Computed values

When K2HgPo (space group Fm-3m) is calculated with r2SCAN+rVV10, the electron DOS effective mass is 0.87 mₑ, the effective density of states in the conduction band at 300 K is 2e+19 cm⁻³, the energy separation between the two lowest conduction bands is 0.67 eV, the hole effective mass mp* is 0.63 mₑ, the m*_DOS,h is 1.9 mₑ and the valence-band effective DOS at 300 K is 6.8e+19 cm⁻³. We ran r2SCAN+D4 on tetragonal MgSeO4 (magnesium selenate) (space group I-4) (+1.5% (001) biaxial strain) and found that its calculated Eg is 5.02 eV. We ran r2SCAN+rVV10 on rhombohedral In3PbCs3Br8 (space group R-3m) and found that its DOS-weighted average of E − E_VBM over occupied In 5s states is -2.19 eV, its number of 5p electrons per indium atom in filled states is 0.8, its number of 4p electrons per bromine atom in filled states is 5.5 and its DOS-weighted average of E − E_VBM over occupied Br 4p states is -2.05 eV. When tetragonal perovskite BTO is calculated with DFT-r2SCAN (remark: doubtful: two programs disagree under PBEsol), the largest Ti–ligand distance in the first coordination shell is 2.289 Å. We ran PET-OMAD-S (machine-learned potential) on orthorhombic Sc3Sb2S (space group Immm) (remark: without LO-TO splitting) and found that its highest phonon wavenumber at q = 0 (without LO–TO splitting) is 287 1/cm. When Ba2ScGaSe5 (space group Cmc21) (at 600 K) is calculated with r2SCAN+rVV10, the κph ∥ a is 1.8 W/m·K, the b-axis lattice thermal conductivity is 0.56 W/m·K and the κ_lat (c axis) is 0.74 W/m·K. When cubic Ir(111) on an orthorhombic SrSi6N8(010) substrate is calculated with r2SCAN+rVV10 (remark: this method failed a lab check: work of separation), the work per unit area to separate the interface into two free surfaces is 3.18 J/m2. When Ir2InSi2 (space group I4/mmm) is calculated with DFT-r2SCAN, the free-carrier plasma frequency is 5.30 eV, the root-mean-square Fermi velocity is 7.64 ×10⁵ m/s, the electrical resistivity times electron MFP is 14.3 ×10⁻¹⁶ Ω m², the ħω_p,min is 3.47 eV, the ωp,max is 6.01 eV and the resistivity × MFP along the best axis is 11.5 ×10⁻¹⁶ Ω m². We ran DFT-r2SCAN on tetragonal Al7AuSr2 (space group P4mm) and found that its width of the photon-energy range with hyperbolic dispersion is 0.00 eV and its interband ε2 averaged over 800–2500 nm is 31. We ran DFT-r2SCAN on rhombohedral Al3Au6Y2 (space group R-3c) and found that its reflectivity at 450 nm is 46 %, its reflectivity at 550 nm is 50 %, its reflectivity at 633 nm is 60 % and its reflectivity at 650 nm is 61 %. We ran DFT-r2SCAN on monoclinic ordered Sc3SiTe1.5Se0.5 (space group C2/m) and found that its mean Bader charge on scandium atoms is 1.59 e, its mean Bader charge on silicon atoms is -2.02 e, its mean Bader charge on tellurium atoms is -1.32 e and its mean Bader charge on selenium atoms is -1.50 e. When triclinic MnGeO (space group P1) is calculated with DFT-r2SCAN, the number of 3d electrons per manganese atom in filled states is 5.3, the mean energy of the filled manganese 3d states measured from the Fermi level is -3.44 eV, the number of 4s electrons per germanium atom in filled states is 1.5, the mean energy of the filled germanium 4s states measured from the Fermi level is -8.06 eV, the number of 4p electrons per germanium atom in filled states is 2.5 and the mean energy of the filled germanium 4p states measured from the Fermi level is -3.60 eV. When Hf6CoSb2 (space group P-62m) is calculated with DFT-r2SCAN, the shear modulus is 78.6 GPa, the Young modulus is 197 GPa, the lateral contraction ratio ν is 0.25, the D_calc is 12.4 g/cm³, the bulk modulus is 133 GPa and the universal anisotropy index A^U is 0.13. When monoclinic NpBaK2Se4 (space group P2/m) is calculated with r2SCAN+rVV10, the minimum Np–Se interatomic distance is 2.80 Å, the minimum Ba–Se interatomic distance is 3.19 Å and the minimum K–Se interatomic distance is 3.23 Å. When LiPtTeO6 (space group P-31c) is calculated with DFT-r2SCAN, the Js is 0.11 T and the spin polarization at the Fermi level is -95 %. We ran DFT-r2SCAN on tetragonal GaRh5Mg2B2 (space group P4/mbm) and found that its vibrational Helmholtz free energy at 50 K is 46 meV/atom, its vibrational Helmholtz free energy at 100 K is 44 meV/atom, its vibrational Helmholtz free energy at 200 K is 32 meV/atom, its vibrational Helmholtz free energy at 298 K is 10 meV/atom, its vibrational Helmholtz free energy at 600 K is -98 meV/atom and its vibrational Helmholtz free energy at 1000 K is -298 meV/atom. When NaBa4B3N6 (space group Im-3m) is calculated with rVV10, the formation energy per atom is -1.13 eV atom⁻¹. When orthorhombic FeCoSr4N4 (space group Pnma) is calculated with DFT-r2SCAN, the D_calc is 4.79 g/cm³, the energy relative to the most stable decomposition products is 50 meV/atom and the crystal binding energy relative to isolated atoms is 4.26 eV atom⁻¹. When monoclinic Cu5YBa2S6 (space group C2/m) is calculated with DFT-r2SCAN, the mean Bader charge on barium atoms is 1.47 e, the mean Bader charge on yttrium atoms is 1.99 e, the mean Bader charge on copper atoms is 0.41 e and the mean Bader charge on sulfur atoms is -1.17 e. When a Li-on-Cd substitution (LiCd) in rhombohedral InCdPS (space group R3m) is calculated with DD-RSH-CAM (remark: further charges may be stable), the (0/-) level relative to the valence band maximum is 0.29 eV and the (0/-) level's depth below the conduction band minimum is 1.50 eV. When orthorhombic VCu2RbS4 (space group Ama2) (+2.25% shear deformation between [100] and [010]) is calculated with BLYP, the calculated direct gap Eg,dir is 1.254 eV. Experiment gives unstrained VCu2RbS4 (Ama2) a band gap of 1.45 eV (optical measurement). When tetragonal Co4ScGe2 (space group P4_2/mnm) is calculated with DFT-r2SCAN, the local magnetic moment on Co is 1.67 μB. We ran DFT-r2SCAN on rhombohedral Al5Ag2 (space group R-3m) and found that its ħω_ph at 50% of cumulative ρ(77 K) is 14 meV. When tetragonal Sn5Ag3Ba2 (space group P-4m2) is calculated with DFT-r2SCAN, the mean Bader basin volume V_Bader of Ba is 29.4 Å³, the mean Bader basin volume V_Bader of Ag is 24.8 Å³ and the mean Bader basin volume V_Bader of Sn is 31.1 Å³.